First-principles data

We ran DFT (r2SCAN) on YCo5 in Imma and found that its E_form is -0.08 eV atom⁻¹. When 2H-tungsten sulfide selenide in P6₃mc is calculated with DFT (r2SCAN) (remark: without LO-TO splitting), the ω_max(Γ) is 419 cm⁻¹. When WSeS (Janus 2H-type monolayer, P3m1) is measured, the highest zone-centre phonon is 423 cm⁻¹ (monolayer, 10 K, Raman).